Simulation summary

Ga2AlNAs2 (space group P3m1, No. 156) by MACE-MPA-0 (machine-learned potential) → bulk modulus B 72 GPa
LaCuIn4 (space group Cmcm, No. 63) by r²SCAN → bulk modulus B 64 GPa
SrAg2GaGe (space group Imm2, No. 44) by GGA-PBEsol → bulk modulus B 67 GPa
Ba2BiScO6 (space group Fm-3m) by r²SCAN → bulk modulus B 138 GPa
molybdenum dichloride dioxide (space group Cmc2_1, No. 36) by r²SCAN → bulk modulus B 10 GPa
K2(HCO3)F·H2O (space group P2_1/m, No. 11) by r²SCAN → bulk modulus B 28 GPa
SrPd4In (space group F-43m) by PET-OMat-S (machine-learned potential) → bulk modulus B 97 GPa
SrY2PdO6 (space group P2_1/c, No. 14) by r²SCAN → bulk modulus B 117 GPa
PtAg4Au3 (space group C2/m, No. 12) by r²SCAN → bulk modulus B 139 GPa
YCuC (space group C2/m) by r²SCAN → bulk modulus B 103 GPa
MnCoNi4 (space group Pmm2, No. 25) by GGA-PBEsol → bulk modulus B 179 GPa
ScAgGa (space group P-6m2, No. 187) by r²SCAN → bulk modulus B 93 GPa
ZrIrBi (space group F-43m, No. 216) by r²SCAN → bulk modulus B 146 GPa
Be2(BO3)(NO3) (space group Ama2) by r2SCAN+rVV10 → bulk modulus B 90 GPa
CaTiCl6 (space group R-3, No. 148) by SevenNet-l3i5 (machine-learned potential) → bulk modulus B 13 GPa
SiN2 (space group Pa-3) by r2SCAN+rVV10 → bulk modulus B 355 GPa [measured: bulk modulus = 354 GPa]
Ca3MgS4 (space group P4/mmm, No. 123) by r²SCAN → bulk modulus B 64 GPa
SrCaSn2O6 (space group Amm2) by GGA-PBEsol → bulk modulus B 136 GPa
V2Cr3Si3 (space group Ibam, No. 72) by r²SCAN → bulk modulus B 121 GPa
Cr4RuIr4 (space group Imm2, No. 44) by MACE-MPA-0 (machine-learned potential) → bulk modulus B 241 GPa
Ta6MoW4Ir (space group Imm2, No. 44) by SevenNet-l3i5 (machine-learned potential) → bulk modulus B 256 GPa
Ba7La (space group Fm-3m, No. 225) by r²SCAN → bulk modulus B 9 GPa
Mg8Ni (space group I4/mmm, No. 139) by r²SCAN → bulk modulus B 43 GPa
Ni3Sn2 (space group R-3m) by SevenNet-l3i5 (machine-learned potential) → bulk modulus B 117 GPa